Computed values

Compound, Symmetry, Theory, Average volume per atom [Å^3/atom], observed
cubic Laves phase ZrNi2, -, mBEEF, 13.6, volume = 13.78 Å³/atom (diffraction)
Sr2MnO3, Pca2_1, r²SCANh, 15.7, -
Ta3Ga3B, Imm2, PET-OMAD-S (machine-learned potential), 14.5, -
tetragonal spinel LiZnNbO4, P4322, r²SCANh, 10.9, volume = 11.09 Å³/atom (diffraction)
MgCd2WN4, I-42m, PBEsol, 14.3, -
Mg3CdN2O, P4/mmm, CHGNet 0.3.0 (machine-learned potential), 12.0, -
Sc4SnSbN, Cmcm, r2SCAN, 20.3, -
CuHg2GaTe2SeS, P1, r2SCAN, 27.3, -